Simulation summary

r²SCAN gives cubic nickel diphosphide (NiP2) (space group Pa3̄) a heat capacity at constant volume (50 K) of 3.9 J/(mol K), a heat capacity at constant volume (100 K) of 21.6 J/(mol K), a heat capacity at constant volume (200 K) of 50.1 J/(mol K), a heat capacity at constant volume (298 K) of 61.8 J/(mol K), a heat capacity at constant volume (600 K) of 71.1 J/(mol K) and a heat capacity at constant volume (1000 K) of 73.5 J/(mol K). In the lab, it shows a heat capacity of 66.96 J/(mol K) (cubic pyrite type, ceramic, 303.64 K, calorimetry with 4He cooling).
r²SCAN gives marcasite cobalt disulfide (CoS2) an energy above the ground-state hull of 0.0 meV per atom, a crystal binding energy relative to isolated atoms of 4.00 eV/atom, a DOS(EF) of 0.33 per eV per atom, a Sommerfeld constant without mass enhancement of 2.31 mJ/(mol K²) and a density of 4.73 g/cm^3. As measured, CoS2 (Pa-3) has a Sommerfeld coefficient of 25.8 mJ/(mol K²) (single crystal). As measured, CoS2 (cattierite, Pa-3) has a density of 4.82 g/cm³ (from X-ray cell).